DFT results

SevenNet-0 (machine-learned potential) gives Zr2TiHfN4 (No. 139) a volume of 12 Å³/atom.
PBEsol gives NiCu2Al (No. 119) a volume of 12 Å³/atom.
r2SCAN gives NaTl2 (No. 139) a volume of 28 Å³/atom.
r2SCAN0 gives Rb2Ge4O9 (P63/m) a volume of 14 Å³/atom. In experiments on Rb2Ge4O9 (P-3c1), the volume is 13.91 Å³/atom (295 K, diffraction).
PBEsol predicts that VMo2AlN4 (P3m1) has a volume of 11 Å³/atom.
LDA gives Mg4MnSe4Te (I-4) a volume of 26 Å³/atom.
HSE06 gives Si2BP (Pna21) a volume of 15 Å³/atom.
r2SCAN predicts that AgPt3Au4Al8 (No. 1) has a volume of 17 Å³/atom.